DFT results

| crystal | symmetry | system | method | remark | result | measured |
|---|---|---|---|---|---|---|
| tetragonal AgIn$_3$P$_2$Te$_2$ | P$\bar{4}$m2 | valence-band holes | r2SCAN+SOC | The undoped crystal's own electrons and holes change the coefficient by 10 μV/K or more up to 10¹⁹ per cm³ at 600 K and up to 10²⁰ at 900 K, and the second set's often at heavier doping and lower temperature too. Those values, of which some even have their sign reversed, hang on the gap, and on giving electrons and holes the same relaxation time. r2SCAN usually makes a gap too narrow. HSE06 gives these bands a gap of 0.60 eV | Seebeck coefficient at 600 K (doping 1e+18 per cm³) -35 μV/K; Seebeck coefficient at 600 K (doping 1e+19 per cm³) 410 μV/K; Seebeck coefficient at 600 K (doping 1e+20 per cm³) 282 μV/K; Seebeck coefficient at 600 K (doping 1e+21 per cm³) 114 μV/K | - |
| orthorhombic LiCuZrSeS$_2$ | Cmcm | - | r2SCAN | - | band centre from the valence band top (filled shells, S 3p) -3.69 eV | - |
| rhombohedral Sr$_2$La$_2$NiW$_2$O$_{12}$ | R$\bar{3}$m | at 10 GPa | PBEsol | - | largest spin moment on one atom 1.498 μB | Sr2La2NiW2O12 (R-3) at ambient pressure: ordered moment 1.84 μB (for Ni, 1.7 K, neutron powder diffraction) |
| SrRhIrSn2 | P4/nmm | - | r2SCAN | - | nearest neighbours (Ir–Sn) 2.63 Å; nearest neighbours (Rh–Sn) 2.64 Å; nearest neighbours (Sr–Sn) 3.48 Å | - |
| hexagonal Fr$_2$NaBi | P6$_3$/mmc | - | r2SCAN+rVV10 | - | volume 49 Å³ per atom | - |
| monoclinic BaAuSe$_3$ | P2$_1$/m | - | r2SCAN+SOC | The undoped crystal's own electrons and holes change the coefficient by 10 μV/K or more up to 10²¹ per cm³ at 300 K, up to 10²¹ at 600 K and up to 10²¹ at 900 K, and the second set's often at heavier doping and lower temperature too. Those values, of which some even have their sign reversed, hang on the overlap, and on giving electrons and holes the same relaxation time. r2SCAN can close a real gap. HSE06 gives these bands no gap | undoped conductivity over relaxation time (third, 300 K) 0.67 ×10¹⁸ per Ω m s; undoped conductivity over relaxation time (third, 600 K) 0.68 ×10¹⁸ per Ω m s; undoped conductivity over relaxation time (third, 900 K) 0.71 ×10¹⁸ per Ω m s | - |
| Ti$_2$CCl$_2$/PtTe$_2$ monolayer contact | - | - | r2SCAN+rVV10 | - | unrelaxed work of separation 0.228 J/m²; spacing 3.589 Å; work function of the contact 4.787 eV; change of vacuum level on adding the sheet 0.034 eV | - |
| orthorhombic Sr$_4$BiSbN | Cmcm | - | r2SCAN+rVV10 | - | nearest neighbours (Sr–N) 2.54 Å; nearest neighbours (Sr–Bi) 3.39 Å; nearest neighbours (Sr–Sb) 3.39 Å | - |
| La2NiRh2Si3 | Amm2 | - | r2SCAN | - | interband ε2 (0.5 eV) 66; interband ε2 (0.75 eV) 36; interband ε2 (1 eV) 31; interband ε2 (1.25 eV) 26; interband ε2 (1.5 eV) 19; interband ε2 (2 eV) 15 | - |
| CoPO4 | Pna21 | - | r2SCAN+U | - | nearest neighbours (P–O) 1.53 Å; nearest neighbours (Co–O) 1.83 Å | - |
| La$_2$O$_3$(0001) [P$\bar{3}$m1] deposited on AlP(111)A [F$\bar{4}$3m] | - | - | r2SCAN+rVV10 with HSE06 band edges | - | valence offset (film less substrate) -2.72 eV; conduction offset (film less substrate) 0.284 eV | - |
| tetragonal NbCo$_2$Zn | P4/mmm | - | r2SCAN | - | unscreened plasma energy of free electrons 3.43 eV; lowest plasmon 14.31 eV; sunlight absorbed by an opaque piece 44 %; daylight through a 10 nm film 19 %; mean interband ε2 from 800 to 2500 nm 35 | - |